DFT results

[DFT (r2SCAN)] ScHf2Pt3 (space group Pmmn): E_form = -1.14 eV/atom
[DFT (r2SCAN)] Mg3Ag2Ga4Al2 (space group P-3m1, No. 164): E_form = -0.08 eV/atom
[DFT (PBEsol)] Ag2InBSe4 (space group I-4): E_form = -0.21 eV/atom
[DFT (r2SCAN)] Y4Cu4O4SSe3 (space group P4mm): E_form = -2.21 eV/atom
[DFT (r2SCAN)] Sr2Au4Zn3Si (space group P-4m2, No. 115): E_form = -0.54 eV/atom
[DFT-LDA] AlPS2Se2 (space group P1, No. 1): E_form = -0.50 eV/atom
[DFT (PBEsol)] Li2InBS4 (space group I-4, No. 82): E_form = -0.88 eV/atom
[DFT (r2SCAN)] Y6CO3N2 (space group C2/m, No. 12): E_form = -2.41 eV/atom
[OFR2] CsRb2Au3As2 (space group R-3m) (remark: doubtful: it includes the strain energy of another functional's geometry): E_form = -0.52 eV/atom
[SOGGA] TiMo2Ru (space group Immm, No. 71): E_form = -0.21 eV/atom
[r2SCAN+U] BiCrO3 (space group R-3c, No. 167): E_form = -1.83 eV/atom
[DFT (r2SCAN)] CsIOF4 (space group Pnma, No. 62): E_form = -1.90 eV/atom
[OFR2] SrMgAu (space group Pnma, No. 62) (remark: doubtful: it includes the strain energy of another functional's geometry): E_form = -0.59 eV/atom
[DFT (r2SCAN)] Pb2Sn2HgS5 (space group Cm): E_form = -0.49 eV/atom
[DFT (r2SCAN)] RhIrPt6 (space group C2/m, No. 12): E_form = 0.02 eV/atom
[DFT (r2SCAN)] Mn3FeSi6 (space group Pcc2, No. 27), no spin: E_form = -0.06 eV/atom
[r2SCAN+rVV10] C12H16CdN2O8 (space group C2/m): E_form = -0.55 eV/atom
[DFT (r2SCAN)] Nb2V3Ge (space group P63/mmc, No. 194): E_form = -0.28 eV/atom
[r2SCAN+rVV10] KTlI4 (space group I4mm, No. 107): E_form = -0.79 eV/atom
[DFT (r2SCAN)] Zn3N2 (space group P63/mmc), no spin: E_form = -0.01 eV/atom [lab value: Zn3N2 (cubic, Ia-3): formation enthalpy -22.6 kJ/mol, or -0.0468 eV/atom (298 K)]
[DFT (r2SCAN)] K2CdGeTe4 (space group I-42m, No. 121): E_form = -0.73 eV/atom
[r2SCAN+rVV10] C8H3ClN3OS4 (space group Pna21, No. 33): E_form = 0.08 eV/atom
[DFT (r2SCAN)] LaP2 (space group Cc, No. 9): E_form = -1.27 eV/atom
[DFT (r2SCAN)] B2 RhGa (space group Pm-3m): E_form = -0.73 eV/atom [lab value: formation enthalpy -146.4 kJ/mol (powder, high-temperature direct synthesis calorimetry)]
[SCAN] Pd6HfSn (space group Fm-3m, No. 225) (remark: doubtful: it includes the strain energy of another functional's geometry): E_form = -0.68 eV/atom
[r2SCAN-L] Sc4ZnCdGa2 (space group P4/mmm, No. 123) (remark: doubtful: it includes the strain energy of another functional's geometry): E_form = -0.48 eV/atom
[r2SCAN+rVV10] L10 MnPd (space group P4/mmm): E_form = -0.55 eV/atom
[DFT (r2SCAN)] NiIr3 (space group I4/mmm, No. 139): E_form = 0.01 eV/atom
[AM05] Rh2ZnIn (space group P4/mmm, No. 123): E_form = -0.40 eV/atom
[OFR2] YScAu2Cd2 (space group P4/mmm, No. 123), 1 + 1 superlattice: E_form = -0.55 eV/atom
[PET-OMat-S (machine-learned potential)] Hf5Ta (space group P-62m, No. 189): E_form = 0.07 eV/atom
[OFR2] Ge2As2S2Te3 (space group R3m, No. 160) (remark: doubtful: it includes the strain energy of another functional's geometry): E_form = -0.03 eV/atom